Computed values

1. Pd2Ni2Ti2ZrAs4 (space group Pm): DFT (r2SCAN) volume 16.1 Å³/atom
2. CoFeLaP2 (space group I-4m2): DFT (r2SCAN) volume 15.8 Å³/atom
3. Mn3Pt (space group Pm-3n): TM (remark: doubtful) volume 12.8 Å³/atom; vs experiment: Mn3Pt (Pm-3m): volume 14.08 Å³/atom (diffraction)
4. ScPdAs (space group F-43m): DFT (r2SCAN) volume 18.9 Å³/atom
5. Sc3Si2 (space group P4/mbm): BEEF-vdW volume 19.2 Å³/atom
6. KFe2P2O8 (space group P21/c): r²SCAN+U volume 12.6 Å³/atom
7. Ti2HfO6 (space group Pbcn): r²SCAN+rVV10 volume 10.4 Å³/atom
8. ruthenium tribromide (space group P63/mcm): r²SCAN+rVV10 volume 26.0 Å³/atom; vs experiment: volume 26.69 Å³/atom (293 K, diffraction)